With r2SCAN+U, we obtain for RbKNp2Cl8 [P-1] a formation energy of -2.3 eV atom⁻¹.

With r2SCAN, against HSE06's band edges, we obtain for niobium-site silicon (SiNb) in fergusonite lutetium niobate [C2/c] an acceptor charge transition level referenced to the VBM of 1.28 eV, an energy separation between the deepest defect level and the nearest band edge of 1.28 eV, a defect emission peak energy of 2.59 eV and a classical capture barrier of 1.23 eV.

With r2SCAN+SOC, we obtain for hole carriers in Li4WO5 [P-1] a Seebeck coefficient α for a doping density of 1e+18/cm³ at 600 K of 825 uV/K, a Seebeck coefficient α for a doping density of 1e+19/cm³ at 600 K of 626 uV/K, a Seebeck coefficient α for a doping density of 1e+20/cm³ at 600 K of 428 uV/K and a Seebeck coefficient α for a doping density of 1e+21/cm³ at 600 K of 230 uV/K.

Calculations on K3EuSi3O8(OH)2 [Pnma] with DFT-HSE06 yield a computed lowest direct bandgap of 4.13 eV.

Calculations on Ba4Te3S [Pm-3m] with DFT-r2SCAN yield a computed smallest direct gap of 2.085 eV.

Calculations on Nd7Th [Fm-3m] with anisotropic Eliashberg theory in r2SCAN yield an anisotropic Eliashberg Tc (r2SCAN) of 6.2 K.

With DFT-r2SCAN, we obtain for Nb3CuAl3Si2 [P-62m] a formation energy of -0.5 eV atom⁻¹.

Calculations on Ti8Zn [I4/mmm] with DFT-r2SCAN yield an ε″ (interband, 0.5 eV) of 99, an ε″ (interband, 0.75 eV) of 58, an ε″ (interband, 1 eV) of 50, an ε″ (interband, 1.25 eV) of 35, an ε″ (interband, 1.5 eV) of 28 and an ε″ (interband, 2 eV) of 22.

With r2SCAN+U, we obtain for CoCr2TiO6 [R3] a convex hull distance ΔE_hull of 56 meV/atom and a density ρ of 5.09 g cm⁻³.

Calculations on La3Pd4Ag2 [C2/m] with DFT-r2SCAN yield an ε″ (interband, 3 eV) of 13 and an ε″ (interband, 5 eV) of 5.9.

Calculations on ScZrCu10 [Pmmm] with DFT-r2SCAN yield a formation energy of -0.1 eV atom⁻¹.

With r2SCAN+rVV10, we obtain for Zr4GeTe5 [C2/m] a Zr 4d projected DOS at the Fermi level (states/eV per Zr atom) of 0.72, a Ge 4s projected DOS at the Fermi level (states/eV per Ge atom) of 0.006, a Ge 4p projected DOS at the Fermi level (states/eV per Ge atom) of 0.072, a Te 5s projected DOS at the Fermi level (states/eV per Te atom) of 0.003 and a Te 5p projected DOS at the Fermi level (states/eV per Te atom) of 0.18.

With DFT-HSE06, we obtain for F on O's site in C5H5AgClN3O3 [P21212] (site 4c at 0.13 0.4 0.53) an ε(1+/0) − Ev of 0.41 eV, an Ec − ε(1+/0) of 3.31 eV, an ε(0/1-) − Ev of 1.03 eV and an Ec − ε(0/1-) of 2.69 eV.

Calculations on Ca4Mg3Ag [P4/mmm] with DFT-r2SCAN yield a shortest Ca–Ag bond length of 3.25 Å and a shortest Ca–Mg bond length of 3.41 Å.

Calculations on Ba2CaFeO6 [Fm-3m] with r2SCAN+U yield a real permittivity ε′ at 633 nm of 6.5 and an imaginary part of the relative permittivity at 633 nm of 0.05.

With r2SCAN+rVV10 shifted to the HSE06 gap, we obtain for DyI3 (dysprosium(III) iodide) [C2/m] a refractive index extrapolated to infinite wavelength of 2.09, a high-frequency dielectric constant ε∞ of 4.37, a 589 nm refractive index of 2.18, a long-wavelength Δn of 0.034, an optical birefringence at 589 nm of 0.047 and an Abbe value of 16.

With DFT-r2SCAN, we obtain for BaGaON [Pca2_1] a 2p-projected electron count per O site in the occupied bands of 5.2, a centroid of the occupied O 2p PDOS (E_VBM = 0) of -2.88 eV, a 2p-projected electron count per N site in the occupied bands of 4.4 and a centroid of the occupied N 2p PDOS (E_VBM = 0) of -2.33 eV.

With DFT-r2SCAN, we obtain for RhPdZnAl [P4mm] a G of 73.5 GPa, a Young's modulus E of 195 GPa, a Poisson's ratio ν of 0.32, a density ρ of 9.21 g cm⁻³, a K of 185 GPa and an AU of 0.85.

With DFT-r2SCAN, we obtain for Ti4PSe5 [C2/m] an elastic stiffness C11 of 148 GPa, an elastic stiffness C12 of 30.8 GPa, an elastic stiffness C13 of 21.5 GPa, an elastic stiffness C22 of 159 GPa, an elastic stiffness C23 of 46.0 GPa and an elastic stiffness C33 of 124 GPa.

With r2SCAN+rVV10, we obtain for amorphous Hf22.5La16.9O41.2N19.4 (remark: a learned potential made the glass) a density ρ of 8.065 g cm⁻³, an elastic modulus of 110.069 GPa, an average cation coordination number of 6.043, a mean nearest-neighbour bond distance of 2.298 Å and a formation energy relative to the pure elements of -3.044 eV atom⁻¹.

Calculations on Li2GeS3 (lithium metathiogermanate) [Cmc2_1] with DFT-r2SCAN yield a volume per atom of 20 Å^3/atom.

With DFT-PBEsol, we obtain for Rb2SnTeO6 [R3] a formation energy of -1.6 eV atom⁻¹.

With DFT-r2SCAN, we obtain for Sc4PSeS2 [P2/m] an elastic stiffness C44 of 78.5 GPa, an elastic stiffness C55 of 77.6 GPa, an elastic stiffness C66 of 61.7 GPa, an elastic stiffness C15 of -22.6 GPa, an elastic stiffness C25 of 23.6 GPa and an elastic stiffness C35 of 1.1 GPa.

Calculations on Cd2GeAs4 [Pnma] with DFT-r2SCAN yield a B0 of 50 GPa.

With DFT-r2SCAN, we obtain for calcium ferrite-type strontium indate ((001) plane strained biaxially by +0.8%) a volume per atom of 13 Å^3/atom. In the lab, unstrained SrIn2O4 (Pnma) shows a volume of 13.10 Å³/atom (diffraction).

With DFT-r2SCAN, we obtain for NbMn8Fe3 [P3m1] (remark: doubtful: it relaxed to a cell whose proportions differ from the given one's by over 8%) a volume per atom of 14 Å^3/atom.

Calculations on the Td-WTe2–monolayer WSSe (Se side down) interface with r2SCAN+rVV10 yield an energy per unit area to separate the interface into unrelaxed slabs of 0.272 J/m², a sheet-to-surface distance of 3.539 Å, a contact work function of 4.487 eV and a change in E_vac after adding the 2D layer of 0.749 eV.

Calculations on RbLiFe2Br8 [C2/m] with r2SCAN+U+rVV10 yield a me* (5° from a*) of 28 m0 and an electron mass parallel to the b-axis of 37 m0.

Calculations on WFe2Ni9 [P4/mmm] with DFT-r2SCAN yield a volume per atom of 11 Å^3/atom.

With r2SCAN+SOC, we obtain for hole carriers in BaTiO3 (barium titanium oxide) [C222_1] a highest power factor normalised by the relaxation time at 300 K with a Seebeck coefficient of magnitude no less than 100 microvolts per K of 6.6 ×10¹⁰ W/(m K² s).

With r2SCAN+D3(BJ), we obtain for C16H15 [P-1] (P = 0.5 GPa) (remark: without LO-TO splitting) an ω_max(Γ) of 3184 cm-1.

Calculations on Ca3Au2As [P-3m1] with DFT-r2SCAN yield an average Bader volume per Ca atom of 13.9 Å3, an average Bader volume per Au atom of 31.9 Å3 and an average Bader volume per As atom of 36.2 Å3.